{"compound": "TbBa2SbO6", "space_group": "Fm-3m, cubic", "method": "DFT-PBEsol", "length of lattice vector a [Å]": 8.426, "density [g/cm^3]": 7.231, "average distance from each atom to its closest neighbor [Å]": 2.214, "smallest interatomic separation [Å]": 1.994, "observed": "a = 8.452 Å (diffraction)"}